With PBEsol, we obtain for a neutral Y vacancy in YMnSi (space group Pnma) (24-atom cell, from the pure elements) a formation energy E_f of 3.73 eV. Calculations on ScCoB₄ (space group Pbam) with r²SCAN yield a V_zz(Sc) of -0.62 ×10²¹ V/m², an asymmetry parameter η of the Sc EFG tensor of 0.63, an unsigned quadrupole coupling constant (QCC) of Sc of 3.30 MHz, a highest-frequency Sc NQR line of 0.677 MHz, a V_zz(Co) of 3.97 ×10²¹ V/m² and an asymmetry parameter η of the Co EFG tensor of 0.55. Calculations on a neutral Au self-interstitial (Auᵢ) in Ba₂Au₆Ge₃ (space group P31m) (calculated in a cell of 33 atoms) with PBEsol yield a D(E) averaged from about 0.4 eV below to about 0.4 eV above E_F of 0.371 states/eV per atom. With r2SCAN+rVV10, we obtain for C₈H₁₂CuN₆O₆ (space group P1̄) a V_zz(Cu) of -9.34 ×10²¹ V/m², an asymmetry parameter η of the Cu EFG tensor of 0.54, an unsigned quadrupole coupling constant (QCC) of Cu of 49.7 MHz and a highest-frequency Cu NQR line of 26.0 MHz. With rMS-RPBEl, we obtain for NaAuSe₂(010) surface (space group P2₁/c) (t_film = 12.5 Å) a surface ionisation energy of 4.76 eV. Calculations on Ag substituting for Fe (AgFe) in FeB (space group Cmcm) (1/12 substitution) with PBEsol+DMFT yield a max. long-lived d moment (PM state) of 0.759 Bohr magnetons and a max. instantaneous d moment of 1.843 Bohr magnetons. Calculations on Ta₄Nb₃Fe (space group P4/mmm) with r²SCAN yield a width of the hyperbolic frequency range of 0.00 eV and an average interband contribution to Im(ε) in the 800–2500 nm range of 42. With r²SCAN, we obtain for La6YMg2 (space group Fmmm) a density ρ of 5.14 g/cm³. Calculations on Sn₄AsTe₂Se (space group P2/m) with r2SCAN+rVV10 yield an average Bader volume per Sn atom of 24.0 Å3, an average Bader volume per As atom of 27.9 Å3, an average Bader volume per Te atom of 35.5 Å3 and an average Bader volume per Se atom of 29.2 Å3. With r2SCAN+rVV10, we obtain for γ-CsPbI₃ an E_above_hull of 26 meV atom⁻¹, an energy of cohesion of 2.82 eV/atom, a density ρ of 5.13 g/cm³ and a formation energy with SOC of -1.113 eV/atom. Experimentally, CsPbI3 (Pnma) has a formation enthalpy of -538.9 kJ/mol (solution calorimetry in DMSO). With r²SCAN, we obtain for BaCa₂WN₄ (space group Pmn2₁) (remark: signs depend on the cell's orientation) an electro-optic tensor element r33 of 4.09 pm/V, an electro-optic tensor element r51 of -1.89 pm/V, an electro-optic tensor element r42 of -1.87 pm/V, an electro-optic tensor element r13 of -1.86 pm/V and an electro-optic tensor element r23 of -1.68 pm/V. Calculations on YPt₂GeSi (space group P4/nmm) with r²SCAN yield a CIE 1976 lightness of 76, an a* (CIELAB colour) of 3, a b* of 12 and a C*_ab of 12.